Experimental results

formula	cell volume (experimental) [Å³]
LiAl2Ir (Fm-3m, 16 atoms per cell, diffraction)	216.6
C12H8AgF6N6P (P-1, 34 atoms per cell, 110 K, diffraction)	382.7